First-principles data

## orthorhombic Na$_{9}$Co$_{2}$O$_{7}$ (space group Pca2$_{1}$, #29)
r2SCAN+U results
volume: 13.1 Å3/atom
experiment: volume = 13.39 Å³/atom (diffraction)

## NaAcTe2 (space group R-3m)
r2SCAN results
volume: 37.2 Å3/atom